With HSE06 hybrid DFT, we obtain for montebrasite (AlHLiO5P) a volume per atom of 9.0 Å³ per atom. Experimentally, it has a volume of 8.90 Å³/atom (diffraction).
With r2SCAN meta-GGA, we obtain for a (001) slab of Mg5Y6Zn (Cmmm, no. 65) (terminated by 3 Mg, with 3 Y beneath) a vacuum work function of 3.48 eV.